At the r2SCAN+D3(BJ) level, FeTeCl₇ [P1, no. 1] shows an average volume per atom of 28 Å3/atom. As measured, it has a volume of 29.35 Å³/atom (diffraction).
According to r2SCAN, VCr7 [I4/mmm] has an average volume per atom of 13 Å3/atom.